DFT results

GeSi5 (Imm2), at 8 GPa | PET-OMat-S (machine-learned potential) (remark: without LO-TO splitting) | highest Γ-point phonon frequency 541 cm-1
tetragonal Al1 Ga2 In1 P4 (P-42m) | GGA-PBEsol (remark: without LO-TO splitting) | highest Γ-point phonon frequency 420 cm-1
rhombohedral Al1 N2 Sc1 (R-3m) | GGA-PBEsol (remark: without LO-TO splitting) | highest Γ-point phonon frequency 681 cm-1
Heusler ZrNi2Ga (Fm-3m) | GGA-PBEsol (remark: without LO-TO splitting) | highest Γ-point phonon frequency 225 cm-1
layered LiNbO2 | GGA-PBEsol (remark: without LO-TO splitting) | highest Γ-point phonon frequency 704 cm-1
monoclinic N2 Si1 Sr1 (P21/c) | r²SCAN (remark: without LO-TO splitting) | highest Γ-point phonon frequency 1087 cm-1
tetragonal Be1 S2 Zn1 (P-4m2) | GGA-PBE (remark: without LO-TO splitting) | highest Γ-point phonon frequency 550 cm-1
rhombohedral Bi1 S2 Tl1 (R-3m) | r2SCAN+rVV10 (remark: without LO-TO splitting) | highest Γ-point phonon frequency 246 cm-1
ZnCdSeTe (Pmm2) | GGA-PBEsol (remark: without LO-TO splitting) | highest Γ-point phonon frequency 184 cm-1
rock-salt BaS (Fm-3m), +2.4% biaxial strain in the (001) plane | GGA-PBEsol (remark: without LO-TO splitting) | highest Γ-point phonon frequency 163 cm-1 [experiment: unstrained BaS (Fm-3m): highest zone-centre phonon = 150 cm⁻¹ (infrared reflection TO mode)]
LiAsSe2 (Cc) | r²SCAN (remark: without LO-TO splitting) | highest Γ-point phonon frequency 282 cm-1
2H-AgCoO2 (P63/mmc) | GGA-PBEsol (remark: without LO-TO splitting) | highest Γ-point phonon frequency 647 cm-1
tetragonal Ge1 Si1 Sn2 (P-4m2) | RPBE (remark: without LO-TO splitting) | highest Γ-point phonon frequency 312 cm-1
tetragonal As1 In4 P3 (I-42m) | GFN1-xTB (tight binding) (remark: without LO-TO splitting) | highest Γ-point phonon frequency 342 cm-1
antifluorite Li2O | GGA-PBEsol (remark: without LO-TO splitting) | highest Γ-point phonon frequency 538 cm-1 [experiment: highest zone-centre phonon = 520 cm⁻¹ (antifluorite, powder, Raman spectroscopy)]
ThCr2Si2-type BaCu2S2, +3% biaxial strain in the (001) plane | GGA-PBEsol (remark: without LO-TO splitting) | highest Γ-point phonon frequency 289 cm-1
cubic P1 Ru2 (Fm-3m) | PET-OMAD-S (machine-learned potential) (remark: without LO-TO splitting) | highest Γ-point phonon frequency 379 cm-1
cubic Au1 Ra2 Sb1 (Fm-3m) | r²SCAN (remark: without LO-TO splitting) | highest Γ-point phonon frequency 91 cm-1
CsCl-type ScAu | GGA-PBEsol (remark: without LO-TO splitting) | highest Γ-point phonon frequency 150 cm-1
tetragonal Al1 Co1 Cu1 Nb1 (P4mm) | MACE-MPA-0 (machine-learned potential) (remark: without LO-TO splitting) | highest Γ-point phonon frequency 298 cm-1
orthorhombic Br1 Sc1 Se1 (Pmmn) | r2SCAN+D4 (remark: without LO-TO splitting) | highest Γ-point phonon frequency 286 cm-1
B2O3 (P61) | r²SCAN (remark: without LO-TO splitting) | highest Γ-point phonon frequency 1276 cm-1
KF (Fm-3m), +1.5% biaxial strain in the (001) plane | GGA-PBEsol (remark: without LO-TO splitting) | highest Γ-point phonon frequency 194 cm-1 [experiment: unstrained KF (Fm-3m): highest zone-centre phonon = 185.8 cm⁻¹]
hexagonal Ag1 C1 N1 S1 (P63mc) | r²SCAN (remark: without LO-TO splitting) | highest Γ-point phonon frequency 2247 cm-1 [experiment: Ag1 C1 N1 S1 (C2/c): highest zone-centre phonon = 2150 cm⁻¹ (powder, Raman)]